First-principles data

r2SCAN+rVV10 run on potassium(110) on calcium orthostannate (111) finished: shortest interatomic distance across the interface = 2.57 angstrom, interface dipole potential = -0.0310 eV
r2SCAN shifted to the HSE06 gap run on GaBiLi4O6 (C2) finished: refractive index at 589 nm nearly normal to the ab plane = 1.94, real part of the refractive index for E ∥ b at 589 nm = 2.01, refractive index at 589 nm in a direction 6° from the a axis = 2.01
r2SCAN run on ZnIr2Ta (Pmmm) finished: shear modulus = 109 GPa, modulus of elasticity in tension = 287 GPa, Poisson's ratio = 0.32, theoretical density = 17.7 g/cm^3, B = 261 GPa, universal anisotropy index A^U = 0.39
HSE06 run on Mn3ZnCaSi5O15 (P-1) finished: calculated minimum direct band gap = 4.58 eV
r2SCAN+U run on Pd4Cu3BaO12 (Im-3) finished: mean Bader charge on barium atoms = 1.57 e, mean Bader charge on copper atoms = 1.26 e, mean Bader charge on palladium atoms = 1.48 e, mean Bader charge on oxygen atoms = -0.94 e
r2SCAN, harmonic run on Nb2Ta4C5 (C2/m) finished: highest frequency in the r²SCAN phonon dispersion = 696 cm⁻¹, lowest cell-doubling phonon frequency (r2SCAN, negative if imaginary) = 97 cm⁻¹, first phonon band gap edge ratio from r2SCAN (upper/lower, 1 when there is no gap) = 2.15, r2SCAN harmonic volumetric specific heat at 298 K = 2.55 MJ/(m³·K)
r2SCAN+U run on VO2(M) finished: bulk modulus K = 197 GPa [experiment: bulk modulus 213 GPa (monoclinic M1, 300 K, high-pressure powder XRD)]
r2SCAN+rVV10 run on Cs2(N3)Br (P4/mbm) finished: shear modulus = 10.1 GPa, modulus of elasticity in tension = 25.8 GPa, Poisson's ratio = 0.28, theoretical density = 4.02 g/cm^3, B = 19.4 GPa, universal anisotropy index A^U = 0.03
r2SCAN run on IrRu4V5 (P4/mmm) finished: V 3d PDOS per atom integrated over occupied states = 3.8, occupied V 3d band center relative to the Fermi level = -2.65 eV, Ru 4d PDOS per atom integrated over occupied states = 7.3, occupied Ru 4d band center relative to the Fermi level = -3.46 eV, Ir 5d PDOS per atom integrated over occupied states = 8.0, occupied Ir 5d band center relative to the Fermi level = -3.63 eV
r2SCAN run on ScPtSr2O6 (Fm-3m) finished: highest zero-field quadrupole resonance frequency of the O nuclei = 1.83 MHz
r2SCAN+rVV10 run on aluminum niobate (110) on lead selenide (110) finished: work of separation = 0.86 J/m2, shortest interatomic distance across the interface = 2.35 angstrom, interface dipole potential = 0.51 eV
r2SCAN run on In3La10As3 (P-62m) finished: calculated bandgap = 0.0 eV
r2SCAN run on Ti6O2N (P-31m) finished: Ti-3d N(E_F) per eV per Ti atom = 0.89, O-2p N(E_F) per eV per O atom = 0.065, N-2p N(E_F) per eV per N atom = 0.080
vdW-DF-cx run on RuIr3 (Pm-3m) finished: calculated bandgap = 0.0 eV
HSE06 run on CdZn2Ir3Sr6 (Cm) finished: formation energy from the elements = -0.2 eV/atom
HSE06 run on ordered CuAlSe1.5S0.5 (C2), V_Se, at (0, 0.73, 0), Wyckoff 2a finished: (2+/0) level relative to the valence band maximum = 0.61 eV, (2+/0) level's depth below the conduction band minimum = 1.85 eV, (0/-) level relative to the valence band maximum = 1.61 eV, (0/-) level's depth below the conduction band minimum = 0.85 eV, (-/2-) level relative to the valence band maximum = 2.10 eV, (-/2-) level's depth below the conduction band minimum = 0.36 eV
r2SCAN run on Sn27O52 (P2/m) finished: net magnetization = 0.0 μB/atom
r2SCAN run on Fe3Se4S2 (Pm) finished: second-order elastic constant C11 = 294 GPa, second-order elastic constant C12 = 60.1 GPa, second-order elastic constant C13 = 47.9 GPa, second-order elastic constant C22 = 263 GPa, second-order elastic constant C23 = 66.4 GPa, second-order elastic constant C33 = 287 GPa
HSE06 run on Sr2NCl (Fd-3m) finished: calculated bandgap = 2.4 eV
r2SCAN+rVV10 run on I4/mmm Ba4Sb2O(001) on I-42d ZnSnAs2(100) finished: work of separation = 0.866 J/m2, shortest interatomic distance across the interface = 2.64 angstrom, interface dipole potential = -0.896 eV
PBEsol + SOC run on AuRh2La2 (Cmmm) finished: plasma frequency ω_p = 3.4 eV, rms Fermi velocity √⟨v_F²⟩ = 0.36 ×10⁶ m/s, N(E_F) for both spins = 0.73 per eV per atom, λ_ep = 0.77, transport EPC parameter = 0.66, phonon energy ħω where cumulative λ_tr(ω) reaches λ_tr/2 = 8.4 meV
r2SCAN shifted to the HSE06 gap run on PdMgLa2O6 (R-3) finished: direct absorption onset at α = 1 μm⁻¹ = 3.77 eV, calculated absorption threshold measured from the band-gap energy = 0.26 eV, direct absorption onset at α = 10 μm⁻¹ = 3.97 eV, absorption coefficient at 589 nm from direct transitions = 0.00 per μm, maximum theoretical PV efficiency for a 0.5-micrometer-thick absorber (direct absorption only) = 0.5 %
r2SCAN run on GaZnCr4N2 (P-6m2) finished: second-order elastic constant C11 = 269 GPa, second-order elastic constant C12 = 62.4 GPa, second-order elastic constant C13 = 80.0 GPa, second-order elastic constant C33 = 296 GPa, second-order elastic constant C44 = 114 GPa
r2SCAN run on InFeRh2 (P4/mmm) finished: In 5p PDOS per atom integrated over occupied states = 2.2, occupied In 5p band center relative to the Fermi level = -4.05 eV